{"formula": "CuSnAs₂", "sg": "Pmn2₁, No. 31", "xc": "r²SCAN", "occupied As 4s band centre relative to E_F [eV]": -10.93, "electron occupation of the 4p subshell per arsenic atom": 3.7, "occupied As 4p band centre relative to E_F [eV]": -3.03}
{"formula": "HfTi₂AuN", "sg": "P4/mmm, No. 123", "xc": "r²SCAN", "Hf-site field-gradient asymmetry parameter": 0.00, "main component V_zz of the EFG tensor at Ti [×10²¹ V/m²]": -7.67, "Ti-site field-gradient asymmetry parameter": 0.08}
{"formula": "Rb₂K₃NaCl₆", "sg": "C2/m, No. 12", "xc": "r2SCAN+rVV10", "effective mass of electrons [m_e]": 0.45}
{"formula": "Mo₂SiP", "sg": "P2₁/c, No. 14", "case": "(2,2) superlattice", "xc": "PET-OMAD-S (machine-learned potential)", "bulk modulus K [GPa]": 202}
{"formula": "Fm-3m MgO(100) on I-42d CuBSe2(101), fit 2", "xc": "r2SCAN+rVV10 with HSE06 band edges", "ΔE_v (MgO relative to CuBSe₂) [eV]": -2.40, "ΔE_c (MgO relative to CuBSe₂) [eV]": 1.95}
{"formula": "Sr₇Mn₄O₁₂", "sg": "P2₁/c, No. 14", "case": "(011)-oriented surface, terminated by half a plane of O over O", "xc": "r2SCAN+U", "empty surface state depth below E_C [eV]": 0.62, "mean in-plane tensile surface stress [N/m]": 0.1}
{"formula": "Ni4CuAl", "sg": "P-1", "xc": "r²SCAN", "computed bandgap [eV]": 0.0}
{"formula": "MgGeAs2", "sg": "I-42d", "case": "(110) surface, ending in As over MgGe", "xc": "r²SCAN", "Δz of surface As (positive away from the slab center) [Å]": 0.31}
{"formula": "Er(0001) (P6₃/mmc) covered by Nb₃Si₂(110) (P4/mbm)", "xc": "r2SCAN+rVV10", "interfacial work of separation [J/m²]": 4.05, "shortest nearest-neighbor distance across the interface [Å]": 2.86, "ΔΦ (Nb₃Si₂ relative to Er) [eV]": 1.25}
{"formula": "VNi15Si4", "sg": "P4/mmm", "xc": "r²SCAN", "ΔH_f [eV atom⁻¹]": -0.4}
{"formula": "α-NaVO3", "sg": "C2/c", "case": "Li substituting for Na (site 2 of 2), 1 in 8", "xc": "HSE06", "computed largest eigenvalue gap in the neighborhood of the Fermi level [eV]": 4.799, "computed E_LUMO − E_HOMO [eV]": 4.799, "experiment": "undoped NaVO3 (C2/c): band gap = 3.1 eV (powder, 295 K, diffuse reflectance)"}
{"formula": "Cd₂SnGeAs₄", "sg": "I4̄, No. 82", "case": "(101)-oriented surface, terminated by As over Sn", "xc": "r2SCAN+rVV10", "workfunction [eV]": 5.1}
{"formula": "chalcopyrite-type BeSiP₂", "case": "Al-for-Si substitution", "xc": "r2SCAN with HSE06 band edges", "(-/0) defect level above the top of the valence band [eV]": 0.09, "(-/0) defect level below the bottom of the conduction band [eV]": 1.78}
{"formula": "SnHgS₂", "sg": "P3̄m1, No. 164", "case": "(112̄0)-oriented surface, 5.4 Å slab", "xc": "HSE06", "surface energy σ [J/m²]": 0.3}
{"formula": "Ti₂FeCoPt₂Al₂", "sg": "P4̄m2, No. 115", "xc": "r²SCAN", "absorption cross section per unit volume of a small sphere in water from 400 to 700 nm [μm²/μm³]": 9.6, "absorption cross section per unit volume of a small sphere in water from 700 to 1350 nm [μm²/μm³]": 4.2}
{"formula": "Sr2Ag2TeSeF2", "sg": "P4mm", "xc": "r²SCAN", "rms vibrational amplitude of silver in the c direction at 298 K [Å]": 0.143, "rms vibrational amplitude of silver in a direction perpendicular to c at 298 K [Å]": 0.150, "rms vibrational amplitude of strontium in the c direction at 298 K [Å]": 0.110, "rms vibrational amplitude of strontium in a direction perpendicular to c at 298 K [Å]": 0.096, "rms vibrational amplitude of tellurium in the c direction at 298 K [Å]": 0.107, "rms vibrational amplitude of tellurium in a direction perpendicular to c at 298 K [Å]": 0.101}
{"formula": "AgCuIn₂Se₄", "sg": "I4̄, No. 82", "xc": "r2SCAN + spin-orbit coupling", "remark": "The undoped crystal's own electrons and holes change the coefficient by 10 μV/K or more up to 10¹⁸ per cm³ at 300 K, up to 10¹⁹ at 600 K and up to 10²⁰ at 900 K, and the second set's often at heavier doping and lower temperature too. Those values, of which some even have their sign reversed, hang on the gap, and on giving electrons and holes the same relaxation time. r2SCAN usually makes a gap too narrow. HSE06 gives these bands a gap of 0.77 eV", "intrinsic thermopower at 300 K [μV K⁻¹]": -167, "intrinsic thermopower at 600 K [μV K⁻¹]": -106, "intrinsic thermopower at 900 K [μV K⁻¹]": -86}
{"formula": "junction between Al₀.₆₂₅Ga₀.₃₇₅As₀.₃₁₂₅P₀.₆₈₇₅ and In₀.₀₆₂₅Al₀.₉₃₇₅As₀.₁₈₇₅P₀.₈₁₂₅ (substrate: GaAs(001))", "xc": "HSE06 + spin-orbit coupling", "ΔE_c (In₀.₀₆₂₅Al₀.₉₃₇₅As₀.₁₈₇₅P₀.₈₁₂₅ relative to Al₀.₆₂₅Ga₀.₃₇₅As₀.₃₁₂₅P₀.₆₈₇₅) [eV]": -0.181, "ΔE_v (Al₀.₆₂₅Ga₀.₃₇₅As₀.₃₁₂₅P₀.₆₈₇₅ relative to In₀.₀₆₂₅Al₀.₉₃₇₅As₀.₁₈₇₅P₀.₈₁₂₅) [eV]": 0.236, "computed energy gap of Al₀.₆₂₅Ga₀.₃₇₅As₀.₃₁₂₅P₀.₆₈₇₅ [eV]": 1.848, "computed energy gap of In₀.₀₆₂₅Al₀.₉₃₇₅As₀.₁₈₇₅P₀.₈₁₂₅ [eV]": 1.903}
{"formula": "Ca₂LaRuO₆", "sg": "P1̄, No. 2", "case": "at the lattice parameters of Ba₂LaRuO₆", "xc": "SevenNet-l3i5+D3(BJ) (machine-learned potential)", "remark": "doubtful: the cells may differ in a second way, such as a distortion that only some of them made, so their differences needn't come from the stated change", "lowest zone-centre optic mode frequency (negative when imaginary) [cm^-1]": 91.68}
{"formula": "wolframite-type MgWO₄", "xc": "r²SCAN", "ΔH_f [eV atom⁻¹]": -2.7, "experiment": "formation enthalpy = -345.2 kcal/mol (298 K)"}
{"formula": "Zr₂Si(001) (I4/mcm) covered by Pt(111) (Fm3̄m), lattice match 2", "xc": "r2SCAN+rVV10", "interfacial work of separation [J/m²]": 5.65, "shortest nearest-neighbor distance across the interface [Å]": 2.59, "ΔΦ (Pt relative to Zr₂Si) [eV]": 1.76}
{"formula": "YMg₂Sn₂", "sg": "P4/mmm, No. 123", "xc": "r²SCAN", "resistivity × MFP, worst axis [×10⁻¹⁶ Ω m²]": 24.2}
{"formula": "CsCuPdF₅", "sg": "Imma, No. 74", "xc": "r²SCAN", "electron effective mass for density of states calculations [m_e]": 10, "300 K effective density of conduction-band states N_C [per cm³]": 8e+20, "spacing of the two lowest conduction bands in the spin channel of the CBM [eV]": 0.95, "hole eff. mass [m_e]": 1.3, "hole DOS mass m_dh [m_e]": 2.4, "effective valence band density of states (300 K) [per cm³]": 9.1e+19}
{"formula": "Li5Ca9(BO3)7F2", "sg": "P1", "xc": "r²SCAN", "shear modulus [GPa]": 35.1, "tensile modulus [GPa]": 93.0, "Poisson's ratio": 0.33, "theoretical density [g cm⁻³]": 2.76, "incompressibility K [GPa]": 87.8, "universal anisotropy": 0.87}